Calculated properties

When Mg (P63/mmc) is measured, the Sommerfeld coefficient is 1.32 mJ/(mol K²) (low-temperature calorimetry). Calculations on α-Mg (spin-orbit: if heavy) with r2SCAN with the coupling to phonons yield a γ (r2SCAN, with SOC correction if any) of 1.09 mJ/(mol K²). Experimentally, NbB2 (P6/mmm) has a Sommerfeld coefficient of 2.22 mJ/(mol K²) (roughly, below 10 K, by relaxation calorimetry, on a polycrystal). Calculations on NbB₂ in No. 141 (spin-orbit: if heavy) with r2SCAN with the coupling to phonons yield a γ (r2SCAN, with SOC correction if any) of 3.91 mJ/(mol K²).